{"compound": "delafossite CuAlO2", "space_group": "R-3m", "system": "at 2 GPa", "experimental value": "CuAlO2 (R-3m) at ambient pressure: standard entropy 67 J/(mol K) (298 K)", "method": "DFT-PBEsol", "S(298.15 K) [J/(mol K)]": 64.28}
{"compound": "Tm2ZnGa3", "space_group": "P3m1", "method": "PBEsol, quasi-harmonic to first order, at constant pressure, with the electrons' part, if any", "molar heat capacity Cp at 300 K using the PBEsol functional [J/(mol K)]": 149.4}
{"compound": "A15 V3Sn", "space_group": "Pm-3n", "experimental value": "standard entropy 124.7 J/(mol K) (cubic, 298 K)", "method": "DFT-PBEsol", "lowest ω_opt(Γ) (< 0 if imaginary) [1/cm]": 93.05, "coefficient of linear expansion at 300 K averaged over the three principal axes [×10⁻⁶ K⁻¹]": 8.617, "macroscopic Grüneisen parameter at 300 K": 1.712, "Cp at 300 K [J/(mol K)]": 97.28, "S(298.15 K) [J/(mol K)]": 120.04}
{"compound": "chromium(III) arsenate (CrAsO4)", "space_group": "P-421m", "experimental value": "CrAsO4 (phase not stated): heat capacity 119.1 J/(mol K) (298.15 K)", "method": "PBEsol, harmonic", "ratio of upper to lower edge frequency of the lowest phonon band gap (PBEsol, 1 if no gap)": 1.11, "PBEsol zero-point energy [meV/atom]": 78.1, "S_vib (298 K, PBEsol) [J/(mol K)]": 87.0, "vibrational heat capacity at 298 K from PBEsol harmonic phonon calculations [J/(mol K)]": 106.2}
{"compound": "rhodium copper hydride RhCuH2", "space_group": "P4/mmm", "system": "element: H", "method": "PET-OMAD, harmonic (on a structure that the potential relaxed and DFT didn't)", "upper-to-lower edge frequency ratio of the lowest phonon band gap (machine-learning potential, 1 if no gap)": 1.32, "vibrational zero-point energy calculated with a machine learning force field [meV/atom]": 79.1, "vibrational entropy at 298 K by a learned potential [J/(mol K)]": 80.0, "harmonic phonon heat capacity at 298 K calculated with a machine-learned potential [J/(mol K)]": 70.0, "H-projected average phonon frequency ⟨ω⟩ (ML potential) [1/cm]": 693, "√⟨u²⟩ per Cartesian direction for H at T = 298 K (machine-learned force field) [Å]": 0.187}
{"compound": "lithium cobalt aluminum oxide Li2CoAlO4", "space_group": "C2/m", "method": "r²SCAN+U, harmonic", "vibrational entropy at 298 K (r2SCAN+U) [J/(mol K)]": 96.0, "lowest phonon frequency at cell-doubling wave vectors (r2SCAN+U, negative if imaginary) [1/cm]": 96, "upper limit over lower limit of the lowest-frequency gap in the r2SCAN+U phonon spectrum (set to 1 without a gap)": 1, "highest zone-centre mode frequency from r²SCAN+U, neglecting LO–TO splitting [1/cm]": 667, "imaginary soft-mode frequency from r2SCAN with a Hubbard U correction (most negative value, 0 if none) [1/cm]": 0, "softest zone-centre optic mode frequency (r²SCAN+U, negative when imaginary) [1/cm]": 249}
{"compound": "copper molybdenum selenide Cu2MoSe4", "space_group": "I-42m", "method": "r²SCAN+rVV10, harmonic", "ratio of the frequencies just above and just below the lowest phonon gap in r2SCAN (1 for a gapless spectrum)": 1.23, "r2SCAN zero-point vibrational energy [meV/atom]": 31.3, "phonon entropy at 298 K calculated with r2SCAN [J/(mol K)]": 248.5}
{"compound": "calcium metaborate(I) (CaB2O4)", "system": "element: Ca", "experimental value": "heat capacity 103.98 J/(mol K) (single crystal, 298 K)", "method": "a learned potential, harmonic, at constant volume, on a structure that the potential relaxed and DFT didn't", "harmonic phonon heat capacity at 298 K calculated with a machine-learned potential [J/(mol K)]": 102.2}
{"compound": "MgZn2-type ScOs2", "method": "PET-OMAD-S (machine-learned potential)", "lowest ω_opt(Γ) (< 0 if imaginary) [1/cm]": 72.76, "coefficient of linear expansion at 300 K averaged over the three principal axes [×10⁻⁶ K⁻¹]": 6.549, "macroscopic Grüneisen parameter at 300 K": 1.931, "Cp at 300 K [J/(mol K)]": 71.91, "S(298.15 K) [J/(mol K)]": 104.82}
{"compound": "cesium rubidium vanadium fluoride CsRbV2F6", "space_group": "Fm-3m", "system": "element: V", "method": "a learned potential, harmonic, on a structure that the potential relaxed and DFT didn't", "upper-to-lower edge frequency ratio of the lowest phonon band gap (machine-learning potential, 1 if no gap)": 1.09, "vibrational zero-point energy calculated with a machine learning force field [meV/atom]": 42.6, "vibrational entropy at 298 K by a learned potential [J/(mol K)]": 277, "V-projected average phonon frequency ⟨ω⟩ (ML potential) [1/cm]": 259, "√⟨u²⟩ per Cartesian direction for V at T = 298 K (machine-learned force field) [Å]": 0.070}
{"compound": "L12 Ni3Ga", "system": "u: 6.8, j: 0.88, double counting: fixed, kelvin: 600", "experimental value": "Ni3Ga (Cu3Au type, Pm-3m): band gap 0 eV (a metal, no gap), Sommerfeld coefficient 24 mJ/(mol K²)", "method": "PBEsol+DMFT at 600 K with U = 6.8 eV, J = 0.88 eV and a fixed double counting, paramagnetic", "band gap of the paramagnetic state from DMFT [eV]": 0.0, "DMFT mass renormalization": 1.5, "Sommerfeld coefficient γ per formula unit from DMFT [mJ/(mol K²)]": 20.2, "maximum persistent local magnetic moment along one axis in the paramagnetic state (DMFT) [μ_B]": 0.2, "max. local √⟨m_z²⟩ (DMFT) [μ_B]": 1.01}
{"compound": "BaVO3F", "space_group": "Pnma", "method": "a learned potential, harmonic, at constant volume, on a structure that the potential relaxed and DFT didn't", "harmonic phonon heat capacity at 298 K calculated with a machine-learned potential [J/(mol K)]": 117.0}
{"compound": "Zr5CSb3", "space_group": "P63/mcm", "method": "a learned potential, quasi-harmonic to first order, at constant pressure, on a structure that the potential relaxed and DFT didn't", "Cp at 300 K (MLIP) [J/(mol K)]": 208.8}
{"compound": "manganese nickel arsenide MnNiAs", "space_group": "Pnma", "system": "element: Ni", "method": "PET-OMat, harmonic (on a structure that the potential relaxed and DFT didn't)", "upper-to-lower edge frequency ratio of the lowest phonon band gap (machine-learning potential, 1 if no gap)": 1, "vibrational zero-point energy calculated with a machine learning force field [meV/atom]": 32.9, "vibrational entropy at 298 K by a learned potential [J/(mol K)]": 95.1, "harmonic phonon heat capacity at 298 K calculated with a machine-learned potential [J/(mol K)]": 69.9, "Ni-projected average phonon frequency ⟨ω⟩ (ML potential) [1/cm]": 184, "√⟨u²⟩ per Cartesian direction for Ni at T = 298 K (machine-learned force field) [Å]": 0.085}
{"compound": "Li5I2Br3", "space_group": "I4/mmm", "method": "r²SCAN+D4, harmonic", "ratio of the frequencies just above and just below the lowest phonon gap in r2SCAN (1 for a gapless spectrum)": 1, "r2SCAN zero-point vibrational energy [meV/atom]": 25.5, "phonon entropy at 298 K calculated with r2SCAN [J/(mol K)]": 407}
{"compound": "calcite-type magnesium carbonate (MgCO3)", "experimental value": "linear thermal expansion coefficient 11 10⁻⁶/K (calcite type, mean, one-third of volume expansion), Grüneisen parameter 1.4 (magnesite, macroscopic thermodynamic value), heat capacity 75.52 J/(mol K) (298 K), standard entropy 65.7 J/(mol K) (magnesite, 298.15 K)", "method": "DFT-PBEsol", "coefficient of linear expansion at 300 K averaged over the three principal axes [×10⁻⁶ K⁻¹]": 10.87, "macroscopic Grüneisen parameter at 300 K": 1.320, "Cp at 300 K [J/(mol K)]": 76.50, "S(298.15 K) [J/(mol K)]": 65.45}
{"compound": "rock-salt CaS", "space_group": "Fm-3m", "experimental value": "linear thermal expansion coefficient 17 10⁻⁶/K (rock salt, 298 K), heat capacity 47.4 J/(mol K) (300 K), standard entropy 13.5 cal/(mol K) (crystalline solid, 298.15 K, low-temperature calorimetry)", "method": "PET-OMAD-S (machine-learned potential)", "coefficient of linear expansion at 300 K averaged over the three principal axes [×10⁻⁶ K⁻¹]": 12.23, "macroscopic Grüneisen parameter at 300 K": 1.298, "Cp at 300 K [J/(mol K)]": 46.80, "S(298.15 K) [J/(mol K)]": 56.82}
{"compound": "Ni7CuP16", "space_group": "P-1", "method": "r²SCAN, quasi-harmonic to first order, at constant pressure, with the electrons' part, if any", "constant-pressure heat capacity Cp at 300 K computed with the r2SCAN functional [J/(mol K)]": 504}
{"compound": "TiNb4 intermetallic", "space_group": "I4/m", "method": "PET-MAD, harmonic (on a structure that the potential relaxed and DFT didn't)", "upper-to-lower edge frequency ratio of the lowest phonon band gap (machine-learning potential, 1 if no gap)": 1, "vibrational zero-point energy calculated with a machine learning force field [meV/atom]": 26.4, "vibrational entropy at 298 K by a learned potential [J/(mol K)]": 182.0, "harmonic phonon heat capacity at 298 K calculated with a machine-learned potential [J/(mol K)]": 119.5}
{"compound": "hafnium germanide Hf2Ge", "space_group": "I4/mcm", "method": "PET-OMAD-S (machine-learned potential)", "lowest ω_opt(Γ) (< 0 if imaginary) [1/cm]": 80.88, "coefficient of linear expansion at 300 K averaged over the three principal axes [×10⁻⁶ K⁻¹]": 10.84, "α⊥c(300 K) [×10⁻⁶ K⁻¹]": 7.470, "linear thermal expansivity along c at 300 K [×10⁻⁶ K⁻¹]": 17.58, "macroscopic Grüneisen parameter at 300 K": 1.870, "Cp at 300 K [J/(mol K)]": 73.26}
{"compound": "rock-salt SnTe", "space_group": "Fm-3m", "system": "at 6 GPa", "experimental value": "SnTe (Fm-3m) at ambient pressure: linear thermal expansion coefficient 21.3 10⁻⁶/K (298 K), heat capacity 12.422 cal/(mol K) (298 K), standard entropy 100 J/(mol K) (298.15 K)", "method": "DFT-PBE", "coefficient of linear expansion at 300 K averaged over the three principal axes [×10⁻⁶ K⁻¹]": 10.86, "Cp at 300 K [J/(mol K)]": 49.72, "S(298.15 K) [J/(mol K)]": 93.34}
{"compound": "rubidium tungsten molybdenum sulfide RbWMo2S3", "space_group": "Pm", "method": "PBEsol, harmonic, at constant volume", "vibrational heat capacity at 298 K from PBEsol harmonic phonon calculations [J/(mol K)]": 158.9}
{"compound": "wurtzite cadmium telluride (CdTe)", "experimental value": "CdTe (F-43m): heat capacity 50.21 J/(mol K) (298.15 K)", "method": "r²SCAN, harmonic", "ratio of the frequencies just above and just below the lowest phonon gap in r2SCAN (1 for a gapless spectrum)": 1, "maximum phonon frequency (r2SCAN) [1/cm]": 163, "r2SCAN wavenumber of the lowest Γ-point optical phonon (negative when imaginary) [1/cm]": 28, "harmonic vibrational heat capacity at 298 K calculated with r2SCAN [J/(mol K)]": 48.8, "centroid of the Te-projected phonon DOS calculated with r2SCAN [1/cm]": 105, "r2SCAN rms vibrational amplitude of Te per Cartesian direction at 298 K [Å]": 0.132}
{"compound": "hexagonal close-packed sodium (Na)", "experimental value": "Na (Im-3m): linear thermal expansion coefficient 71 10⁻⁶/K (298 K, CRC Handbook value), Grüneisen parameter 1.25 (293 K, from expansion), heat capacity 27.9 J/(mol K) (323 K, at about 50 C)", "method": "DFT (LDA)", "remark": "doubtful", "coefficient of linear expansion at 300 K averaged over the three principal axes [×10⁻⁶ K⁻¹]": 51.29, "macroscopic Grüneisen parameter at 300 K": 1.132, "Cp at 300 K [J/(mol K)]": 26.11}